First-principles data

## o-Fe7C3 [Pnma, #62]
LAK results
lattice constant a: 4.526 Å
length of lattice vector b: 7.010 Å
length of lattice vector c: 12.163 Å
experiment: a = 4.537, b = 6.892, c = 11.913 Å (diffraction, on the paper's own axes)

## iron(II) pyrophosphate (Fe2P2O7) [C2/m, #12]
r2SCAN meta-GGA results
lattice constant a: 6.528 Å
length of lattice vector b: 8.018 Å
length of lattice vector c: 4.701 Å
theoretical density: 3.931 g/cm3
average nearest-neighbour interatomic distance: 1.620 Å
β angle of the conventional unit cell: 101.3 degrees

## iridarsenite (IrAs2) [P21/c]
revTPSS results
lattice constant a: 6.056 Å
length of lattice vector b: 6.085 Å
length of lattice vector c: 6.172 Å
lattice angle β: 113.41 degrees
experiment: a = 6.055, b = 6.072, c = 6.159 Å (powder, on the paper's own axes)

## half-Heusler ErPdBi
RPBE results
lattice constant a: 6.756 Å
experiment: a = 6.595 Å (300 K, powder X-ray diffraction)

## HfNbCS [P-6m2, #187]
r2SCAN meta-GGA results
lattice constant a: 3.352 Å
length of lattice vector c: 11.73 Å

## RbCdIrBr4Cl2 [C2, #5]
r2SCAN meta-GGA results
lattice constant a: 6.669 Å
length of lattice vector b: 11.85 Å
length of lattice vector c: 7.520 Å
theoretical density: 4.371 g/cm3
average nearest-neighbour interatomic distance: 2.552 Å
β angle of the conventional unit cell: 93.53 degrees

## Sn5S2Se2Te [R3m], at 1 GPa
DFT (PBEsol) results
lattice constant a: 4.178 Å
length of lattice vector c: 50.89 Å
theoretical density: 6.109 g/cm3
average nearest-neighbour interatomic distance: 2.925 Å
d_min(Sn–first shell): 2.872 Å
maximum distance from Sn to its first-shell neighbors: 3.098 Å

## MoCo2NiSi5 [Cm, #8]
r2SCAN meta-GGA results
lattice constant a: 12.73 Å
length of lattice vector b: 3.802 Å
length of lattice vector c: 5.414 Å
theoretical density: 5.779 g/cm3
average nearest-neighbour interatomic distance: 2.314 Å
β angle of the conventional unit cell: 115.2 degrees

## half-Heusler TiNiGe, +0.8% axial strain in the [111] direction
HSE06 hybrid DFT results
lattice constant a: 5.612 Å
theoretical density: 6.734 g/cm3
average nearest-neighbour interatomic distance: 2.426 Å
d_min(Ni–first shell): 2.426 Å
maximum distance from Ni to its first-shell neighbors: 2.444 Å
average transverse strain: -0.184 %
experiment: unstrained TiNiGe (NiTiSi type, Pnma): density = 7.11 g/cm³ (293 K, X-ray density, X-ray diffraction)

## Ti3VSi8 [C2, #5], bismuth atom occupying a silicon lattice site (Bi_Si) (site 5 of 6), substitution level 1/24
r2SCAN meta-GGA results
lattice constant a: 3.520 Å
length of lattice vector b: 13.60 Å
length of lattice vector c: 7.168 Å
average nearest-neighbor distance at the 8-coordinate dopant site: 2.757 Å
ΔV/V (per-atom volumes): 3.562 %

## SrPtAs [P63/mmc, #194]
r2SCAN meta-GGA results
lattice constant a: 4.261 Å
length of lattice vector c: 9.048 Å
theoretical density: 8.348 g/cm3
average nearest-neighbour interatomic distance: 2.754 Å
d_min(Pt–any atom): 2.460 Å
experiment: a = 4.246, c = 8.967 Å (modified Ni2In type)

## TlPbI2Br [Pmmm, #47]
r2SCAN meta-GGA results
lattice constant a: 4.418 Å
length of lattice vector b: 5.748 Å
length of lattice vector c: 8.484 Å
theoretical density: 5.744 g/cm3
average nearest-neighbour interatomic distance: 3.264 Å
d_min(Br–first shell): 2.874 Å

## Ba3BeN2O [P4/mmm, #123]
HSE06 hybrid DFT results
lattice constant a: 4.043 Å
length of lattice vector c: 8.791 Å
theoretical density: 5.374 g/cm3
average nearest-neighbour interatomic distance: 2.181 Å

## Sr3Mg2Ag2Bi4 [P-3m1]
r2SCAN meta-GGA results
lattice constant a: 4.870 Å
length of lattice vector c: 16.70 Å
theoretical density: 6.597 g/cm3
average nearest-neighbour interatomic distance: 3.050 Å
d_min(Bi–first shell): 2.813 Å
maximum distance from Bi to its first-shell neighbors: 2.966 Å

## Cu3VS3Se [R3m]
HSE06 hybrid DFT results
lattice constant a: 7.868 Å
length of lattice vector c: 9.340 Å
theoretical density: 4.146 g/cm3
average nearest-neighbour interatomic distance: 2.241 Å
average bond length from Cu to its 6 closest atoms: 2.475 Å

## SrCaNI [P-3m1, #164]
r2SCAN meta-GGA results
lattice constant a: 3.906 Å
length of lattice vector c: 15.03 Å
theoretical density: 4.492 g/cm3
average nearest-neighbour interatomic distance: 2.760 Å
d_min(Sr–first shell): 2.621 Å
maximum distance from Sr to its first-shell neighbors: 2.621 Å

## K2Ce(PO4)2 [I41/amd, #141]
DFT-LDA results
lattice constant a: 6.762 Å
length of lattice vector c: 17.563 Å
experiment: a = 7.032, c = 16.68 Å (diffraction)

## alpha-molybdenum(IV) telluride, +1% axial strain in the [0001] direction
r2SCAN+rVV10 results
lattice constant a: 3.540 Å
length of lattice vector c: 14.31 Å
theoretical density: 7.507 g/cm3
average nearest-neighbour interatomic distance: 2.721 Å
d_min(Te–first shell): 2.721 Å
maximum distance from Te to its first-shell neighbors: 2.721 Å
experiment: unstrained MoTe2 (2H, P63/mmc): a = 3.519, c = 13.964 Å (slightly Te-deficient, MoTe2-x with x 0.01-0.1); unstrained MoTe2 (P63/mmc): density = 7780 kg/m³

## calcium magnesium orthosilicate olivine
vdW-DF-cx results
lattice constant a: 11.080 Å
length of lattice vector b: 6.376 Å
length of lattice vector c: 4.835 Å
experiment: a = 11.11, b = 6.389, c = 4.828 Å (diffraction, on the paper's own axes)

## Hf5Sn3 [P63/mcm]
r2SCAN meta-GGA results
lattice constant a: 8.403 Å
length of lattice vector c: 5.713 Å
experiment: a = 8.376, c = 5.737 Å (diffraction)

## HoPt2 [Fd-3m, #227]
OFR2 results
lattice constant a: 7.577 Å
experiment: a = 7.586 Å (diffraction)

## TlSe-type InGaSe2 [I4/mcm], +3.6% biaxial strain in the (001) plane
r2SCAN meta-GGA results
lattice constant a: 8.413 Å
length of lattice vector c: 6.251 Å
theoretical density: 5.141 g/cm3
average nearest-neighbour interatomic distance: 2.608 Å
d_min(Ga–first shell): 2.435 Å
maximum distance from Ga to its first-shell neighbors: 2.435 Å
experiment: unstrained InGaSe2 (I4/mcm): a = 8.051, c = 6.317 Å (X-ray diffraction)

## Sb4SSe3Te2 [R3m, #160]
r2SCAN+D3(BJ) results
lattice constant a: 4.091 Å
length of lattice vector c: 58.59 Å
theoretical density: 5.931 g/cm3
average nearest-neighbour interatomic distance: 2.862 Å

## CuZn2AlSe4 [I-42m]
r2SCAN meta-GGA results
lattice constant a: 5.630 Å
length of lattice vector c: 11.19 Å
theoretical density: 5.029 g/cm3
average nearest-neighbour interatomic distance: 2.418 Å

## In6GaBi [P4/mmm, #123]
r2SCAN meta-GGA results
lattice constant a: 4.914 Å
length of lattice vector c: 8.707 Å

## MoO3 [P63]
HSE06 hybrid DFT results
lattice constant a: 4.947 Å
length of lattice vector c: 4.637 Å
theoretical density: 4.865 g/cm3
average nearest-neighbour interatomic distance: 1.743 Å
average bond length from Mo to its 3 closest atoms: 1.743 Å
experiment: MoO3 (rhombic, Pnma): density = 4.7 g/cm³

## HgTlAlSeTe3 [P1, #1]
HSE06 hybrid DFT results
lattice constant a: 6.107 Å
length of lattice vector b: 6.130 Å
length of lattice vector c: 7.496 Å
theoretical density: 6.420 g/cm3
average nearest-neighbour interatomic distance: 2.595 Å

## InGa2Al2P5 [Imm2, #44]
r2SCAN meta-GGA results
lattice constant a: 3.921 Å
length of lattice vector b: 3.924 Å
length of lattice vector c: 27.82 Å
theoretical density: 3.594 g/cm3
average nearest-neighbour interatomic distance: 2.389 Å

## C14H18Br2At2N2 [P-1], at 4.5 GPa
r2SCAN meta-GGA results
lattice constant a: 6.821 Å
length of lattice vector b: 7.778 Å
length of lattice vector c: 8.669 Å
theoretical density: 3.448 g/cm3
average nearest-neighbour interatomic distance: 1.280 Å
d_min(C–first shell): 1.076 Å

## IrPdSi [F-43m, #216]
r2SCAN meta-GGA results
lattice constant a: 5.627 Å

## Hf5Si3 [P63/mcm, #193]
r2SCAN meta-GGA results
lattice constant a: 7.866 Å
length of lattice vector c: 5.475 Å
experiment: a = 7.888, c = 5.557 Å (D8_8, possibly stabilised by C, N, O or B impurities)

## In3Ga5Se5S3 [P3m1, #156], under 2 GPa
r2SCAN+D3(BJ) results
lattice constant a: 3.750 Å
length of lattice vector c: 31.24 Å
theoretical density: 5.169 g/cm3
average nearest-neighbour interatomic distance: 2.458 Å
d_min(Ga–first shell): 2.371 Å
maximum distance from Ga to its first-shell neighbors: 2.584 Å